First-principles data

chalcopyrite MgSiP2 [I-42d] / HSE06 / computed minimum direct band gap 1.998 eV; vs expt.: band gap 2.2 eV
ZrGeTeSe3 [Cmc21, #36] / r2SCAN+rVV10 / mean atoms-in-molecules (AIM) charge on Zr 1.84 e / mean atoms-in-molecules (AIM) charge on Ge 0.58 e / mean atoms-in-molecules (AIM) charge on Te -0.16 e / mean atoms-in-molecules (AIM) charge on Se -0.75 e